Computed values

At the r²SCAN level, A15 V3As shows a formation energy from the elements of -0.53 eV/atom.
At the r²SCAN level, Mn6Co3MgO16 [P3m1] (remark: not the ground state) shows an arithmetic mean of the Voigt and Reuss shear moduli of 73.65 GPa, a Hill Young's modulus EH of 193.5 GPa, a Γ-point frequency of the computational cell's topmost phonon branch of 708.5 cm-1, a maximum local spin moment of 2.689 Bohr magnetons, a ΔH_mix relative to Mg2Mn3O8 (P63mc) and Co2Mn3O8 (P63mc) of -5.556 meV/atom and a VRH Poisson's ratio of 0.314.
At the HSE06 + SOC level, holes in Al2Ca4Si2O11 [C2] shows a peak τ-scaled power factor σS²/τ at room temperature of 42 ×10¹⁰ W/(m K² s), a peak τ-scaled power factor σS²/τ at 600 K of 57 ×10¹⁰ W/(m K² s) and a peak τ-scaled power factor σS²/τ at 900 K of 62 ×10¹⁰ W/(m K² s).
At the HSE level, MoCaO3 [P21/c] shows a largest unsigned sphere-projected magnetic moment among molybdenum sites of 1.01 Bohr magnetons.
According to r²SCAN, CuZr3Y3Te2 [P-62m] has a net spin moment with SOC of 0.55 μB per formula unit.
According to r²SCAN, WScC2 [P63/mmc] has a Sc 3d contribution to N(EF) in states per eV per Sc atom of 0.23, a W 5d contribution to N(EF) in states per eV per W atom of 1.28 and a C 2p contribution to N(EF) in states per eV per C atom of 0.65.
According to r2SCAN+U, Er2CoS2O14Te2 [P-1] has an electron density-of-states effective mass of 13 m₀, a NC (300 K) of 1.2e+21 cm⁻³, an energy distance to the next-lowest conduction band with the same spin orientation of 0.34 eV, an energy separation to the opposite-spin conduction band minimum of 0.38 eV, a hole effective mass of 11 m₀ and a valence-band density-of-states effective mass of 8.3 m₀.
At the r2SCAN + SOC level, holes in Cd2CaP2 [P-3m1] shows a Seebeck coefficient α for a doping density of 1e+18/cm³ at room temperature of 498 μV/K, a Seebeck coefficient α for a doping density of 1e+19/cm³ at room temperature of 308 μV/K, a Seebeck coefficient α for a doping density of 1e+20/cm³ at room temperature of 150 μV/K and a Seebeck coefficient α for a doping density of 1e+21/cm³ at room temperature of 37 μV/K.
According to MACE-MPA-0 (machine-learned potential), a Ce-for-Ta substitution (site 1 of 2) in triclinic TaBiO4 (substitution level 1/4) has a substitutional energy of 0.56 eV.
According to r²SCAN, In4Au4Sr3 [Immm] has an imaginary part of the dielectric constant due to interband transitions at 3 eV of 11 and an imaginary part of the dielectric constant due to interband transitions at 5 eV of 4.6.
According to HSE, Ti2Ca2O5Se2 [C2/m] has a theoretical electronic band gap of 0.96 eV.
According to r2SCAN + SOC, Mo2CrRbO8 [P-3m1] has an orbital moment of Cr for a-axis magnetisation of -0.032 Bohr magnetons.
According to PBE0, a Ge-for-La substitution paired with a N-for-O substitution in A-type La2O3 (remark: Ge_La–N_O(+5) may not be converged) has a (+3/+5) thermodynamic transition level above the valence band edge of 1.92 eV.
At the r²SCAN level, HgLi4As2 [R-3m] shows a me* of 0.48 m₀.
According to r2SCANh, GdScS3 [Pnma] has an energy gap at the r²SCANh level of 2.79 eV and a minimum direct gap minus fundamental gap from r2SCANh of 0.05 eV. Measurements on it find a band gap of 2.1 eV (optical band gap).
At the GGA-PBEsol level, AlB4N5 [I-4m2] (at 7.5 GPa) shows a softest optical mode frequency at q = 0 (negative if unstable) of 242.1 cm-1, an orientation-averaged phonon thermal conductivity at room temperature of 273.0 W/(m·K), a 300 K lattice thermal conductivity (LTC) transverse to the c axis of 336.5 W/(m·K) and an average lattice thermal conductivity of the isotopically pure crystal at room temperature of 317.5 W/(m·K).
At the r2SCAN+rVV10 level, a neutral Hg vacancy in BaHgS2 [I4/mcm] (Hg-rich) shows a formation energy of 2.03 eV.
At the r2SCAN+rVV10 level, Al2GaKI8 [P-3] shows a NN Al–I separation of 2.54 angstrom, a NN Ga–I separation of 3.22 angstrom and a NN K–I separation of 4.20 angstrom.
At the r²SCAN level, Au5Pd2Ca4 [P2/m] shows a Ca 3d contribution to N(EF) in states per eV per Ca atom of 0.24, a Pd 4d contribution to N(EF) in states per eV per Pd atom of 0.14 and an Au 5d contribution to N(EF) in states per eV per Au atom of 0.052.
At the r²SCAN level, ZnIn2Ga [R3m] shows an unsigned quadrupole coupling constant (QCC) of Ga of 29.1 MHz and a highest-frequency Ga NQR line of 14.6 MHz.
According to r²SCAN, BiCsTe2 [R3m] (remark: doubtful) has a hole effective mass (harmonic mean over directions) of 1.867 m₀.
At the HSE level, La3AlSn3 [C2/m] shows a theoretical electronic band gap of 0.00 eV.
According to PET-MAD-S 1.6 (machine-learned potential), Al5InAg [P4/mmm] has an arithmetic mean of the Voigt and Reuss shear moduli of 16.34 GPa, a Hill Young's modulus EH of 45.48 GPa, a single-crystal elastic constant C11 of 106.7 GPa, a single-crystal elastic constant C12 of 57.11 GPa, a single-crystal elastic constant C13 of 51.42 GPa and a single-crystal elastic constant C33 of 99.27 GPa.
According to HSE06 + SOC, In0.9375Ga0.0625Sb/In0.1875Al0.8125Sb on In0.5Al0.5Sb(110) has a conduction-band offset (In0.1875Al0.8125Sb minus In0.9375Ga0.0625Sb) of 0.642 eV and a theoretical bandgap of In0.1875Al0.8125Sb of 1.211 eV.
At the r2SCAN with HSE06 band edges level, a Sn-for-In substitution in InZn3CuS5 [P1] (1a site at (1.0, 0.6, 0.2)) shows a free-to-bound emission linewidth at room temperature (hole capture in charge state 0) of 0.42 eV.
At the r2SCAN+rVV10 on a learned potential's paths level, Ba migration by the interstitial mechanism in rock-salt BaSe [Fm-3m] (charge: 2, path: the easiest) shows a diffusion barrier of 0.94 eV.
According to r²SCAN, Cr4FeCuSe8 [F-43m] (at T = 600 K) has a frequency at 50% cumulative lattice thermal conductivity for 100 nm grains of 55 cm-1 and a frequency at 90% cumulative lattice thermal conductivity for 100 nm grains of 114 cm-1.
At the r²SCAN level, HfGaInF6 [C2] shows a main component Vzz of the EFG tensor at In of 2.40 ×10²¹ V/m², a ηQ(In) of 0.69, an unsigned quadrupole coupling constant (QCC) of In of 44.8 MHz, a highest-frequency In NQR line of 7.16 MHz, a main component Vzz of the EFG tensor at Ga of -4.33 ×10²¹ V/m² and a ηQ(Ga) of 0.91.
According to r²SCAN, InAuSc2 [P4/mmm] (remark: metallic, and in good metals electrons carry most of the heat) has a B/G of 2.34, a speed of longitudinal sound waves of 4.18 km s⁻¹, a transverse sound velocity of 2.18 km s⁻¹, a vm of 2.44 km s⁻¹, a TD of 263 K and an amorphous limit of the lattice thermal conductivity of 0.63 W/(m·K).
At the HSE level, an As-for-N substitution (next to 4 In and 2 Sc) in In3Sc2YN6 [Pmmm] (substitution level 1/24) shows a substitutional energy of 2.72 eV.
At the RPBE level, kalininite (Cr2ZnS4) (remark: the highest of several) shows a longitudinal-optical (LO) phonon frequency at the Brillouin zone center of 360 cm-1.
According to r²SCAN, the (001) surface of FeLa3O7 [Cmcm] (terminated by a half layer of LaFe over 2 O, from the bulk band edges) has a surface electron affinity (EA) of 5.52 eV.